Simulation summary

When Mn2GeS4 (Pnma) is calculated with r²SCAN, the energy above the convex hull is 0.0 meV/atom, the cohesion energy is 3.98 eV/atom and the density is 3.64 g/cm^3. As measured, it has a density of 3.56 g/cm³ (olivine, pycnometry).
When cesium mercury antimonide (Cs4HgSb2) (R-3m) is calculated with r²SCAN+rVV10, the Cs 5p electron count per atom (filled states) is 6.0, the occupied Cs 5p band centre relative to the VBM is -9.62 eV, the Hg 5d electron count per atom (filled states) is 9.9, the occupied Hg 5d band centre relative to the VBM is -7.12 eV, the Sb 5s electron count per atom (filled states) is 1.8 and the occupied Sb 5s band centre relative to the VBM is -7.93 eV.
When rock-salt GaTe (Fm-3m) (ε_biax = +0.75% in the (001) plane) is calculated with HSE, the cell volume per atom is 25 Å³ per atom. As measured, unstrained GaTe (C2/m) has a volume of 29.94 Å³/atom (diffraction).
We ran r²SCAN+rVV10 on B2 PrHg(100) grown on h-YInO3(10-10) (remark: this method failed a lab check: work of separation) and found that its work of interfacial separation is 2.72 J m⁻².
We ran r²SCAN on Tl2Zn(SeO4)2·6H2O (P2_1/c) and found that its formation enthalpy is -1.0 eV/atom.
When CaScAg6 intermetallic (C2/m) is calculated with r²SCAN, the CIE 1976 lightness is 80, the a* is 0.00, the yellowness (b*) is 4 and the CIELAB chroma C* is 4.
When TiRuGa intermetallic (I4mm) is calculated with r²SCAN, the intraband plasma frequency is 2.44 eV, the RMS Fermi velocity is 3.16 ×10⁵ m/s, the resistivity–mean free path product (ρλ) is 28.0 ×10⁻¹⁶ Ω m², the lowest free-carrier plasma energy is 2.39 eV, the largest principal plasma frequency is 2.55 eV and the electrical resistivity times electron mean free path (ρ·λ) for transport along the best axis is 26.5 ×10⁻¹⁶ Ω m².
We ran HSE on interstitial H in P2N6H10S (P21/c) and found that its (-/+) thermodynamic transition level above the valence band edge is 3.23 eV and its (-/+) thermodynamic transition level below the conduction band edge is 2.42 eV.